Q: What does a learned potential, at 300 K with vibrations, on a structure that the potential relaxed and DFT didn't give for rhombohedral MnNiO2 (R-3m)?
A: The finite-temperature volume V at 300 K (MLIP, vibrations included) is 9.99 Å³ per atom.

Task: estimate the a learned potential, at 300 K with vibrations, on a structure that the potential relaxed and DFT didn't result for tetragonal InYb2Ge2 (P4/mbm).
Answer: finite-temperature volume V at 300 K (MLIP, vibrations included) 22.53 Å³ per atom
Experimentally, it has a volume of 22.30 Å³/atom (120 K, diffraction).

Q: What does a learned potential, at 300 K with vibrations, on a structure that the potential relaxed and DFT didn't give for LuCuBC (P4/nmm)?
A: The finite-temperature volume V at 300 K (MLIP, vibrations included) is 12.02 Å³ per atom.

Task: estimate the a learned potential, at 300 K with vibrations, on a structure that the potential relaxed and DFT didn't result for L21 GaTiCo2.
Answer: finite-temperature volume V at 300 K (MLIP, vibrations included) 12.36 Å³ per atom
When GaTiCo2 (Fm-3m) is measured, the volume is 12.50 Å³/atom (diffraction).

Task: estimate the a learned potential, at 300 K with vibrations, on a structure that the potential relaxed and DFT didn't result for cubic Pd6Li5P6 (Im-3m).
Answer: finite-temperature volume V at 300 K (MLIP, vibrations included) 15.07 Å³ per atom

Task: estimate the a learned potential, at 300 K with vibrations, on a structure that the potential relaxed and DFT didn't result for trigonal Tl3CdTb2 (P3m1).
Answer: finite-temperature volume V at 300 K (MLIP, vibrations included) 25.55 Å³ per atom

Q: What does a learned potential, at 300 K with vibrations, on a structure that the potential relaxed and DFT didn't give for cubic InDy3N (Pm-3m)?
A: The finite-temperature volume V at 300 K (MLIP, vibrations included) is 21.80 Å³ per atom.
Experimentally, it has a volume of 21.92 Å³/atom (diffraction).

Q: What does a learned potential, at 300 K with vibrations, on a structure that the potential relaxed and DFT didn't give for cubic Mg2TlKF6 (Fm-3m)?
A: The finite-temperature volume V at 300 K (MLIP, vibrations included) is 13.22 Å³ per atom.

Task: estimate the a learned potential, at 300 K with vibrations, on a structure that the potential relaxed and DFT didn't result for TiCoB3 (Cmcm).
Answer: finite-temperature volume V at 300 K (MLIP, vibrations included) 8.27 Å³ per atom

Task: estimate the a learned potential, at 300 K with vibrations, on a structure that the potential relaxed and DFT didn't result for rhombohedral MnNa2TeO6 (R3).
Answer: finite-temperature volume V at 300 K (MLIP, vibrations included) 12.02 Å³ per atom